DFT results

When ZnFe2O4 (spinel, Fd-3m) is measured, the band gap is 1.92 eV. Calculations on ZnFe₂O₄ (space group R3m, rhombohedral) with r2SCAN+U yield a calculated energy gap of 1.79 eV.
With HSE06, we obtain for RbHgBi (space group P6₃/mmc, hexagonal) a calculated energy gap of 0.00 eV.
With HSE06, we obtain for LuWN₃ (space group R3c, rhombohedral) a calculated energy gap of 2.51 eV.
Calculations on Ca3AsCl3 (space group Pm-3m) (on the lattice of Ca3PCl3) with HSE06@PBE yield a calculated energy gap of 2.74 eV.
With r2SCAN, we obtain for ordered Ga₀.₅Al₀.₅N (space group R-3m, rhombohedral) (+1.6% axial strain in the [0001] direction) a calculated energy gap of 2.78 eV.
In the lab, MnAlGe (P4/nmm) shows a band gap of 0 eV (metallic, no gap). Calculations on Cu2Sb-type MnAlGe (space group P4/nmm) with rSCAN yield a calculated energy gap of 0.00 eV.
With optB86b-vdW, we obtain for As2PTe3I3 (space group P31m) a calculated energy gap of 0.90 eV.
Calculations on Ta₂VB₆ (space group R-3m, rhombohedral) with PBEsol yield a calculated energy gap of 0.00 eV.
With r2SCAN+rVV10, we obtain for RbBi₂CuTe₄ (space group Cmcm, orthorhombic) a calculated energy gap of 0.44 eV.
Experiment gives CaS (Fm-3m) a band gap of 4.41 eV. Calculations on rock-salt CaS (space group Fm-3m) with r2SCANh yield a calculated energy gap of 3.38 eV.
With r2SCAN, we obtain for RhTaO₄ (space group I4₁md, tetragonal) a calculated energy gap of 1.33 eV.
In experiments on AlSb (F-43m), the band gap is 1.62 eV (300 K). Calculations on AlSb with HSE06 yield a calculated energy gap of 1.85 eV.
With HSE06, we obtain for PtF₂ (space group P4₂/mnm, tetragonal) a calculated energy gap of 3.62 eV.
With r2SCAN+D3, we obtain for SbClF₂ (space group P2₁/m, monoclinic) a calculated energy gap of 4.28 eV.
Calculations on CsRb₂Bi (space group F-43m, cubic) with HSE06 yield a calculated energy gap of 0.57 eV.
Calculations on NiAs-type SnCu (space group P63/mmc) (+2.4% biaxial strain in the (0001) plane) with PBE+D3(BJ)+SOC yield a calculated energy gap of 0.00 eV.
With HSE06, we obtain for an isolated sheet of ordered In₀.₅Ga₀.₅S a calculated energy gap of 3.09 eV.
When In0.75Al0.25P (alloy, P63mc) is measured, the band gap is 2.05 eV (nanostructure, 300 K, cathodoluminescence). With r2SCAN, we obtain for ordered In₀.₇₅Al₀.₂₅P (space group P-4m2, tetragonal) a calculated energy gap of 1.57 eV.
Experiment gives unstrained Si (4-layer polytype, P63/mmc) a band gap of 1.2 eV (optical transmission). With SCC-DFTB (tight binding), we obtain for hexagonal diamond Si (space group P6₃/mmc, hexagonal) (+3% biaxial strain parallel to (0001)) a calculated energy gap of 0.80 eV.
With r2SCAN+rVV10, we obtain for orthorhombic LaInO₃ a calculated energy gap of 3.54 eV.
As measured, bulk MgSiO3 (enstatite, Pbca) has a band gap of 8.8 eV (300 K, normal-incidence specular reflectance). With HSE06@PBE, we obtain for the (11-20) facet of ilmenite-type MgSiO₃ (d_slab = 9.6 Å) a calculated energy gap of 5.28 eV.
With HSE06, we obtain for LiAgCu₂I₄ (space group P-42m, tetragonal) a calculated energy gap of 3.07 eV.
With PBE, we obtain for SiN (space group Cmc2₁, orthorhombic) a calculated energy gap of 1.64 eV.
Calculations on Sc2TiO2S2 (space group P63/mmc) (start: HSE06) with GW (G0W0@HSE06) yield a calculated energy gap of 1.03 eV.